DFT results

## tetragonal Ag$_8$Mn [I4/mmm]
r2SCAN results
calculated band gap: 0.00 eV

## orthorhombic AuLa$_2$Ge$_3$ [Imm2]
r2SCAN results
calculated band gap: 0.00 eV

## rhombohedral ScKS$_2$ [R$\bar{3}$m], T/K = 300
r2SCAN results
lattice contribution to the thermal conductivity: 6.1 W m-1 K-1
isotopically pure lattice thermal conductivity: 6.2 W m-1 K-1
lattice thermal conductivity κ$_L$ for 100 nm grains: 4.7 W m-1 K-1
phonon thermal diffusivity D$_{ph}$: 3.7 mm²/s
C$_V$ per unit volume: 1.66 MJ/(m³ K)
C$_v$-weighted anharmonic phonon linewidth as % of frequency: 1.4

## monoclinic NbYSe$_4$ [C2/c], (010) plane strained biaxially by +1%
PBEsol results
lowest zone-center optical phonon frequency (negative if imaginary): 43.74 cm^-1

## orthorhombic TiFe$_2$Bi$_2$PbO$_9$ [Cmm2]
r2SCAN+U results
m$_e$* (DOS): 0.72 m_0
effective DOS N$_c$ (T = 300 K): 1.5e+19 per cm³
energy of the next same-spin conduction band above the lowest conduction band: 0.13 eV
hole mass: 0.84 m_0
hole DOS mass m$_{dh}$: 1.5 m_0
effective density of states in the valence band at room temperature: 4.7e+19 per cm³

## tetragonal InAu$_2$BaGe [P4/nmm]
r2SCAN results
atomic volume: 24.3 Å³ per atom

## C2/m Ni$_3$Sn$_4$(100)/Pna2$_1$ ZnSiN$_2$(120) junction
r2SCAN+rVV10 results
shortest interfacial contact distance: 1.84 Å

## orthorhombic MnGdCsSe$_3$ [Cmcm]
r2SCAN+rVV10 and HSE06 results
centre of the most intense infrared absorption band: 127 cm^-1
maximum IR mode intensity: 285 km/mol
summed IR intensity ΣI_IR: 959 km/mol
highest LO frequency of the IR-active modes: 265 cm^-1

## delafossite CoPdO$_2$, (0001) plane strained biaxially by +1.2%
PET-MAD-S 1.6 (machine-learned potential) results
total energy per atom referenced to zero strain: 4.000 meV atom⁻¹
direction-averaged in-plane stress σ$_{ip}$ (positive for tension): 5.147 GPa

## monoclinic CuV$_2$O$_{10}$P$_2$ [P2$_1$/c]
HSE06 results
max. abs. magnetic moment per Cu atom (within atomic spheres): 0.77 μ_B
max. abs. magnetic moment per V atom (within atomic spheres): 0.74 μ_B

## BaPr2ZnO5 [I4/mcm]
r2SCAN results
rms displacement of O along c at 298 K: 0.090 Å
root mean square atomic displacement (O, ⊥ c, 298 K): 0.096 Å

## TlNdS2 [R-3m], holes
r2SCAN + SOC results
maximum power factor divided by relaxation time at 600 K with a Seebeck coefficient magnitude of at least 100 μV/K: 7.2 ×10¹⁰ W/(m K² s)
maximum power factor divided by relaxation time at 900 K with a Seebeck coefficient magnitude of at least 100 μV/K: 15 ×10¹⁰ W/(m K² s)

## monoclinic ditantalum pentoxide (Ta$_2$O$_5$) [C2/m]
r2SCAN results
atomic volume: 12.7 Å³ per atom
measured: Ta2O5 (Pmmm): volume 12.73 Å³/atom (diffraction)

## BaAl2Si2O8 [P-3m1]
r2SCAN results
E_above_hull: 19 meV atom⁻¹
E$_{coh}$: 6.43 eV atom⁻¹
density: 3.23 g/cc
measured: BaAl2Si2O8 (monoclinic celsian, C2/c): density 3.39 g/cm³ (298 K)

## tetradymite (Bi$_2$Te$_2$S) [R$\bar{3}$m], [1$\bar{1}$00], [0001] shear strain component = +2.25%
M06-HF results
calculated band gap: 5.21 eV
measured: unstrained Bi2Te2S (R-3m): band gap 0.22 eV (polycrystal, from the Seebeck coefficient against temperature)

## rhombohedral HgK$_2$Cs$_2$As$_2$ [R$\bar{3}$m]
HSE06 results
calculated band gap: 1.30 eV